Simulation summary

Experiment gives SrAuSb (P63/mmc) a volume of 27.40 Å³/atom (diffraction). Calculations on SrAuSb (I4₁md) with r²SCAN+rVV10 yield a volume of 28.3 Å³ per atom.
With r²SCAN+U, we obtain for TiV3O8 (P1) an effective density of valence states at 300 K of 1.5e+20 per cm³, a distance to the next valence band of its spin of 0.05 eV and a distance to the valence top of the other spin of 2.18 eV.
Calculations on Tl₄NpO₅ (I4/m) with r²SCAN+U yield a sizes of spin moments (with spin-orbit coupling, Np) of 0.96 μB.
With r²SCAN, we obtain for a (201)-oriented ZrPtAu surface (P4̄m2) a surface energy of 1.60 J/m².